Simulation summary

Within PBE+rVV10L, B2 TiRu (+1% biaxial strain in the (001) plane) is found to have a cell volume per atom of 15 Å^3/atom. In experiments on unstrained TiRu (Pm-3m), the volume is 14.42 Å³/atom (diffraction). Within r2SCAN+rVV10, orthorhombic BeHF (space group Aem2, #39) is found to have a cell volume per atom of 10 Å^3/atom.